Simulation summary

## Na5FeCl8 (Cmmm, No. 65)
r²SCAN+U+rVV10 results
shortest Fe–Cl distance: 2.40 Å
shortest Na–Cl distance: 2.71 Å

## clathrate-I Ba4Au3Ge20
r²SCAN+rVV10 results
a: 10.789 Å
experiment: a = 10.799 Å (diffraction)